Simulation summary

At the vdW-DF-cx level, demicheleite-(I) (bismuth sulfoiodide) shows a lattice constant a of 8.432 Å, a lattice constant b of 4.145 Å and a lattice constant c of 10.219 Å. As measured, it has a = 8.513, b = 4.176, c = 10.262 Å (powder X-ray diffraction, on the paper's own axes).

According to r2SCAN meta-GGA, Pd3Cu7 (C2/m, No. 12) ([001] axis strained uniaxially by -2.4%) has a lattice constant a of 13.29 Å, a lattice constant b of 3.807 Å, a lattice constant c of 5.074 Å, a density of 10.18 g/cm³, a mean distance to the nearest neighbour of 2.523 Å and a shortest distance from Cu to its first shell of neighbours of 2.502 Å.

According to r2SCAN meta-GGA, a sheet of NbWTe4 has a lattice constant a of 3.623 Å, a lattice constant b of 6.271 Å, a mean distance to the nearest neighbour of 2.745 Å and a height between the outermost atoms of 3.779 Å.

At the r2SCAN meta-GGA level, Zr3NiO (Cmcm, No. 63) (biaxial ε∥ = +1.5%, (010) plane) shows a lattice constant a of 3.385 Å, a lattice constant b of 10.82 Å, a lattice constant c of 8.921 Å, a density of 7.084 g/cm³, a mean distance to the nearest neighbour of 2.379 Å and a shortest distance from Ni to its first shell of neighbours of 2.662 Å.